DFT results

[DD-RSH-CAM] triclinic Lu₄Hf₃O₁₂ (space group P-1), Nb replacing Hf, site 1a at 0 0 0: (+1/0) thermodynamic transition level above the valence band edge = 4.57 eV, (+1/0) thermodynamic transition level below the conduction band edge = 2.87 eV, (0/-1) thermodynamic transition level above the valence band edge = 5.71 eV, (0/-1) thermodynamic transition level below the conduction band edge = 1.73 eV, (-1/-3) thermodynamic transition level above the valence band edge = 6.50 eV, (-1/-3) thermodynamic transition level below the conduction band edge = 0.94 eV
[r²SCAN] DyFe5Al7 (space group Imm2) (remark: 4f moments left out): largest local moment = 2.69 μB, Js = 0.65 T, absolute spin polarisation at the Fermi level = 26 %, energy of the lowest non-ferromagnetic order relative to the ferromagnetic state = 14 meV per magnetic atom; vs expt.: DyFe5Al7 (alloy, I4/mmm): saturation moment per atom = 0.1615 μB (2 K, magnetization along the easy [100] axis)
[HSE] monoclinic Sr₂Ca₂Mg₂AsP₃ (space group Cm), +1.5% shear strain between [001] and [010] (remark: without LO-TO splitting): highest-frequency Γ mode without LO–TO splitting = 344 cm⁻¹
[r²SCAN] CuPd3Se6 (space group R3): average Bader volume per Cu atom = 11.9 Å³, average Bader volume per Pd atom = 16.2 Å³, average Bader volume per Se atom = 23.3 Å³
[TM] orthorhombic FeMn₂Si₂ (space group Immm): magnetic moment per atom = 1.4 μB/atom
[HSE] monoclinic Ca₃Ge₂As₄ (space group P2₁/c): S_undoped(600 K) = -90 μV/K, S_undoped(900 K) = -150 μV/K
[r²SCAN] tetragonal Ti₁₀PdSb₅ (space group I422): average Bader charge of Ti = 0.99 e, average Bader charge of Pd = -1.74 e, average Bader charge of Sb = -1.63 e
[SevenNet-0 (machine-learned potential)] Sc3CdIr4Rh4Al4 (space group P-43m): lowest zone-center optical phonon frequency (negative if imaginary) = 65.93 cm⁻¹